1. Mg2V2O7 (C2/m): HSE (remark: doubtful: the cells may differ in a second way, such as a distortion that only some of them made, so their differences needn't come from the stated change) calculated band gap 3.9 eV
2. triclinic MnAs4 (P-1, no. 2): HSE calculated band gap 1.2 eV
3. trigonal LaPbSbO6 (P312, no. 149), at 20 GPa: evGW0@PBEsol calculated band gap 4.3 eV
4. orthorhombic Sc2Cu2Al2InSn (Cmmm, no. 65), +2.25% biaxial strain in the (100) plane: HSE calculated band gap 0.0 eV
5. tetragonal Ba5Ho8Zn4O21 (I4/m, no. 87): r²SCAN (remark: 4f levels left out) calculated band gap 3.9 eV
6. Ba3Sr(C2O4)4 (P1): HSE calculated band gap 5.0 eV
7. rhombohedral Rb3Pr3ZrS8 (R-3m, no. 166): HSE (remark: 4f levels left out) calculated band gap 2.7 eV
8. tetragonal La2MgIn8 (P4/mmm, no. 123): r²SCAN calculated band gap 0.0 eV
9. tetragonal Li2CeNpF8 (I-4, no. 82): HSE calculated band gap 3.8 eV
10. hexagonal Ti5CuSb3 (P6_3/mcm, no. 193): r²SCAN calculated band gap 0.0 eV
11. cubic MgYCo4 (F-43m, no. 216): HSEsol calculated band gap 0.0 eV
12. orthorhombic RbIrOsO6 (Imma, no. 74): HSE calculated band gap 0.0 eV
13. MgZnS2 (P-4m2), +1.5% biaxial strain in the (001) plane: DD-r2SCANH calculated band gap 4.4 eV
14. rhombohedral ScZn3AlO6 (R3m, no. 160): HSE calculated band gap 3.9 eV
15. tetragonal Pt2NiZn (I4/mmm, no. 139), no spin: HISS calculated band gap 0.0 eV
16. MgGa2Se4 (P-42m): HSE calculated band gap 2.3 eV; vs measured: MgGa2Se4 (defect chalcopyrite-like, tetragonal, I-4): band gap 2.96 eV (powder, 300 K, UV-Vis-NIR diffuse reflectance)
17. orthorhombic AgAlSTe (I2_12_12_1, no. 24), on the lattice of AgGaSTe: GW (G0W0@HSE06) calculated band gap 2.2 eV
18. tetragonal ordered GaP0.2As0.8 (I-4m2, no. 119): HSE calculated band gap 1.5 eV; vs measured: GaP0.2As0.8 (alloy, F-43m): band gap 1.67 eV (polycrystal, 1e+17 carriers per cm³, 300 K, direct, electroreflectance)
19. tetragonal BeO (I4/m, no. 87): HSE calculated band gap 8.4 eV; vs measured: BeO (wurtzite, P63mc): band gap 10.6 eV
20. Nb3Mo (Fm-3m): r²SCAN calculated band gap 0.0 eV
21. monoclinic BaCuAuF6 (C2, no. 5): HSE calculated band gap 2.5 eV
22. NaCoF3 (Pnma): HSE calculated band gap 5.1 eV
23. La3Bi5O8I4Cl4 (Pmm2): DD-RSH-CAM with spin-orbit coupling calculated band gap 2.7 eV
24. orthorhombic ordered Mg0.5Cd0.5O (Pna2_1, no. 33): HSEsol calculated band gap 2.9 eV